Computed values

Crystal & Symmetry & System & Functional & Remark & Result & experimental value \\
\hline
cadmium telluride & - & at 1 GPa & DFT (PBE) & - & volume per atom 35.0 Å3/atom & CdTe (F-43m) at ambient pressure: volume 34.01 Å³/atom (diffraction) \\
lithium neptunium telluride Li$_2$NpTe$_2$ & I4/mmm & - & DFT (PBE) & - & volume per atom 23.7 Å3/atom & - \\
cerium iridium boride CeIr$_2$B$_2$ & Fddd & - & DFT (PBE) & - & site magnetic moment (max.) 0.77 μB; magnetization 0.15 T; unsigned degree of spin polarisation at E$_F$ 54 %; FM stabilisation energy against the most favourable competing order 11 meV per magnetic atom & - \\
rock-salt CaO & Fm-3m & - & DFT (r2SCAN) & - & D$_{calc}$ 3.38 g/cm^3; atomization energy per atom 5.68 eV atom⁻¹ & density 3.4 g/cm³ (cubic, 293 K), cohesive energy 253.9 kcal/mol \\
rubidium lead fluoride & R3m & - & DFT (r2SCAN) & - & volume per atom 21.6 Å3/atom & - \\
AgCoNiAl3 & P3m1 & (11-20) surface, 8.4 Å film & DFT (PBE) & - & nearest-neighbor distance averaged over all atoms 2.483 Å; height difference between the highest and lowest nuclei in the film 6.932 Å; shortest nearest-neighbor distance 2.386 Å & - \\
InPS$_4$ & Pc & - & r²SCAN+rVV10, for one domain at 0 K & - & absolute value of the piezoelectric charge constant d$_{33}$ along the c axis 3.6 pC/N & - \\
hafnium zirconium niobium nitride HfZrNb$_2$N$_4$ & P$\bar{6}$m2 & - & PET-MAD-S 1.6 (machine-learned potential) & without LO-TO splitting & ω$_{max}$(Γ) 665 cm^-1 & - \\
quartz (silica) & P3$_2$21 & - & HSEsol & - & calculated E$_g$^dir 7.641 eV & SiO2 (P42/mnm): optical gap 8.75 eV (single crystal, 290 K, optical absorption threshold) \\
titanium dioxide & I4$_1$32 & - & DFT (PBE) & - & volume per atom 37.6 Å3/atom & TiO2 (P42/mnm): volume 10.39 Å³/atom (300 K, diffraction) \\
InSbSe$_3$ & R3m & atomically thin sheet, 1-layer slab & PBE+D3(BJ) & - & cleavage energy E$_{cl}$ 0.39 J m⁻² & - \\
intermetallic Ba$_3$Cd & Cmcm & - & DFT (r2SCAN) & - & volume per atom 52.5 Å3/atom & - \\
lithium metaphosphate & R$\bar{3}$c & - & LAK & - & calculated band-gap energy 4.54 eV & - \\
thallium copper hafnium sulfide TlCuHfS$_3$ & Cmcm & - & DFT (r2SCAN) & - & formation enthalpy -1.17 eV atom⁻¹ & - \\
Hf2TiN3 & P-3m1 & - & WC & doubtful: it includes the strain energy of another functional's geometry & formation enthalpy -1.86 eV atom⁻¹ & - \\
ThBN & Cmcm & - & PBEsol with the coupling to phonons & - & linear specific heat coefficient 2.72 mJ/(mol K²) & - \\
hafnium tantalum gallium hydride Hf$_3$Ta$_2$Ga$_3$H & P6$_3$/mcm & - & DFT (r2SCAN) & - & volume per atom 16.2 Å3/atom & - \\
strontium ytterbium fluoride SrYb$_2$F$_6$ & P$\bar{3}$m1 & - & DFT (PBE) & - & total magnetic moment per atom 0.00 μB/atom & - \\
intermetallic Nb$_2$Au & P4/nmm & - & DFT (PBEsol) & - & D$_{calc}$ 12.20 g/cm^3; density of states at the Fermi level 0.87 per eV per atom & - \\
intermetallic Fe$_2$NiGa & Imma & - & DFT (PBE) & - & formation enthalpy -0.19 eV atom⁻¹ & - \\
PbYVWO$_8$ & I$\bar{4}$ & - & DFT (r2SCAN) & - & formation enthalpy -2.64 eV atom⁻¹ & - \\
NaTlO & I4/m & - & DFT (r2SCAN) & - & r2SCAN electronic dielectric constant 5.11 & - \\
calcium magnesium nitride & P$\bar{3}$m1 & - & DFT (LDA) & - & volume per atom 12.6 Å3/atom & - \\
thallium copper selenide TlCuSe & P4/nmm & - & hybrid DFT (HSE06) & - & calculated smallest direct band-gap energy E$_g$,dir 1.57 eV; D$_{calc}$ 7.92 g/cm^3; decomposition energy ΔE$_d$ (compound minus competing phases) 6 meV atom⁻¹ & - \\
zinc-blende GaAs & F-43m & -4.5% biaxial strain in the (001) plane & DFT (PBEsol) & - & volume per atom 21.5 Å3/atom & unstrained GaAs (F-43m): volume 22.59 Å³/atom (diffraction) \\
BaCd$_2$PAs & P4mm & - & DFT (PBE) & - & hole effective mass m$_h$* harmonically averaged over directions 0.333 mₑ; elastic modulus C$_{11}$ 78.98 GPa; elastic modulus C$_{12}$ 14.40 GPa; elastic modulus C$_{13}$ 24.81 GPa; elastic modulus C$_{33}$ 61.56 GPa & - \\
L10 VPt & - & - & DFT (r2SCAN) & - & volume per atom 14.2 Å3/atom & volume 14.08 Å³/atom (diffraction) \\
cesium sodium chromium chloride Cs$_2$NaCrCl$_6$ & Fm$\bar{3}$m & - & r²SCAN+U+rVV10 & - & D$_{calc}$ 3.45 g/cm^3; decomposition energy ΔE$_d$ (compound minus competing phases) -17 meV atom⁻¹ & - \\
hcp Y & P63/mmc & - & PET-OMat-S (machine-learned potential) & - & volume per atom 32.9 Å3/atom & volume 33.18 Å³/atom (diffraction) \\
lithium copper manganese selenide LiCuMnSe$_2$ & Fdd2 & - & DFT (r2SCAN) & - & site magnetic moment (max.) 4.18 μB; magnetization 0.00 T; FM stabilisation energy against the most favourable competing order -98 meV per magnetic atom & - \\
hafnium tin sulfide HfSnS$_4$ & - & atomically thin sheet & DFT (LDA) & - & nearest-neighbor distance averaged over all atoms 2.519 Å; out-of-plane distance between the outermost atoms 2.907 Å; a-axis lattice constant 3.579 Å; lattice parameter b 6.289 Å; avg. NN distance at the Hf site (6 neighbors) 2.528 Å & - \\
wurtzite magnesium telluride & P6$_3$mc & - & r²SCAN+rVV10 & - & formation enthalpy -1.03 eV atom⁻¹ & formation enthalpy -209.2 kJ/mol (wurtzite, 298 K) \\